Calculated properties

r2SCAN gives Ba2CaWN4 (Pmmn) a calculated band gap of 1.70 eV.
r2SCAN predicts that Sc3Co2IrSn3 (P-62m) has a largest spin moment within a sphere of 1.40 μB.
r2SCAN gives Ca2La2CuAgP4 (Cm) a lowest optical phonon at the zone centre (negative if imaginary) of 70.45 cm⁻¹.
Experimentally, Li2HfF6 (P-31m) at ambient pressure has a volume of 11.06 Å³/atom (293 K, diffraction). r2SCAN gives Li2HfF6 (lithium hexafluorohafnate) (P-31m) (at 9 GPa) a volume of 9.8 Å³ per atom.
r2SCAN gives Co2RhS4 (Imma) an electron density of states mass of 1.9 m_e, an effective density of conduction states at 300 K of 6.3e+19 per cm³, a distance to the next conduction band of its spin of 0.00 eV, a hole mass of 1.1 m_e, a hole density of states mass of 2.1 m_e and an effective density of valence states at 300 K of 7.7e+19 per cm³.
r2SCAN predicts that Sr12Ag6Al (Im-3) has a unscreened plasma energy of free electrons of 1.74 eV, a lowest plasmon of 4.60 eV, a width of clear window above plasmon of 0.00 eV, a plasmonic quality −ε1/ε2 at 633 nm of 0.57, a sunlight absorbed by an opaque piece of 38 % and a daylight through a 10 nm film of 43 %.
r2SCAN+rVV10 gives the Ba3SrTe4(100) surface (Pm-3m) a surface semilocal ionisation energy of 4.54 eV and a surface semilocal electron affinity of 2.70 eV.
HSE06 gives MnInAl (P42/mmc) (remark: not the ground state; doubtful) an elastic constant C44 of 44.21 GPa, a Poisson's ratio (Hill average) of 0.240, a longitudinal speed of sound in a polycrystal of 4.229 km/s, a transverse speed of sound in a polycrystal of 2.474 km/s and an elastic Debye temperature of 295.5 K.
r2SCAN gives SrLaMnNbO6 (P21) a bulk modulus of 145 GPa.
r2SCAN gives Ba3Pd2Ga3 (Cmcm) a field gradient Vzz (Pd) of -8.23 ×10²¹ V/m², a field gradient's asymmetry (Pd) of 0.68, a quadrupole coupling size (Pd) of 131 MHz and a highest NQR line (Pd) of 36.7 MHz.
HSE06 gives Pb6Se5 (C2/m) a calculated band gap of 0.00 eV.
When PdH (Fm-3m) is measured, the bulk modulus is 130 GPa (298 K, DAC XRD compression). RPA predicts that PdH (Fm-3m) (on the r2SCAN structure) has a bulk modulus of 176 GPa.
PET-OMat-S (machine-learned potential) gives Ca5NbO6 (C2/m) (ε_[100] = +2.4%, uniaxial) (remark: without LO-TO splitting) a top optical phonon of 425 cm⁻¹.
r2SCAN gives Ta2SbAsO10 (P-4) a mean electronic relative permittivity of 4.223 and a long-wavelength refractive index (mean over directions) of 2.055.
r2SCAN+rVV10 gives Zr0.51Ti0.49O2 glass (remark: a learned potential made the glass) an electronic dielectric constant of 5.19 and a static dielectric constant of 27.2.
r2SCAN+rVV10 predicts that P4/nmm PbClF (001) on a P63/mmc Na3P (0001) substrate has a work of separation of 0.367 J/m², a shortest distance across of 2.69 Å and an interface dipole of 1.07 eV.
r2SCAN predicts that MgNi14Ir (Amm2) has a field gradient Vzz (Mg) of -1.29 ×10²¹ V/m², a quadrupole coupling size (Mg) of 6.19 MHz and a highest NQR line (Mg) of 1.86 MHz.
r2SCAN+U gives Ni2Rh3O8 (C2/m) (remark: metallic, and in good metals electrons carry most of the heat) a bulk over shear modulus of 2.29, a longitudinal sound speed of 5.90 km/s, a transverse sound speed of 3.10 km/s, a mean sound speed of 3.46 km/s, a Debye temperature of 466 K and a minimum lattice thermal conductivity of 1.4 W/(m K).
r2SCAN gives MgRhGa2 (P21/c) a bulk modulus of 105 GPa.
r2SCAN gives Cs3PbZn2F9 (P-3m1) an electron density of states mass of 0.53 m_e, an effective density of conduction states at 300 K of 9.7e+18 per cm³, a distance to the next conduction band of 0.69 eV, a hole mass of 1.2 m_e, a hole density of states mass of 1.9 m_e and an effective density of valence states at 300 K of 6.6e+19 per cm³.
HSE06 gives Ba2Hf13O22 (Cmce) (cell parameters taken from Ba2Ti13O22) a calculated band gap of 0.00 eV.
r2SCAN gives MnCoRhGa (F-43m) (remark: metallic, and in good metals electrons carry most of the heat) a bulk over shear modulus of 2.04, a longitudinal sound speed of 5.53 km/s, a transverse sound speed of 3.01 km/s, a mean sound speed of 3.36 km/s, a Debye temperature of 425 K and a minimum lattice thermal conductivity of 1.2 W/(m K).
r2SCAN+rVV10 predicts that Tl5YTe4 (C2/m) has an energy above hull of 46 meV/atom, a cohesive energy of 3.27 eV/atom, a density of 7.83 g/cm³ and a formation energy with spin-orbit coupling of -0.609 eV/atom.
r2SCAN+rVV10 predicts that Sr5As2OSe (Cmc21) (at T = 600 K) has a frequency below which heat is carried in 100 nm grains (50%) of 47 cm-1 and a frequency below which heat is carried in 100 nm grains (90%) of 170 cm-1.
r2SCAN predicts that CrWMn2O8 (C2/m) (2:2 superlattice) has an energy of formation of -2.10 eV per atom.
r2SCAN gives ScCoPdIn (F-43m) a net moment of 0.00 μB per atom.
r2SCAN with spin–orbit coupling gives NiPdPtCu (I-4m2) an orbital moments (spins along a, Pt) of 0.102 μB.
PBEsol predicts that CV2 (P-3m1) (ε_[0001] = +1%, uniaxial) has a lowest optical phonon at the zone centre (negative if imaginary) of 225.8 cm⁻¹.
r2SCAN gives TbNi2Si2 (I4/mmm) (remark: 4f moments left out) a net moment of 0.00 μB per atom.
r2SCAN+U gives Ca7NiIr2O12 (R32) a sizes of spin moments (with spin-orbit coupling, Ni) of 1.67 μB.
r2SCAN+rVV10 predicts that Cs2RbSeF (P4/mmm) has a volume of 34.2 Å³ per atom.
r2SCAN+rVV10 with HSE06 band edges gives P(Si) in orthorhombic silicon(IV) sulfide (Ibam) (in the growth limit that most favours this defect) a formation energy with Fermi level in mid gap of 1.14 eV.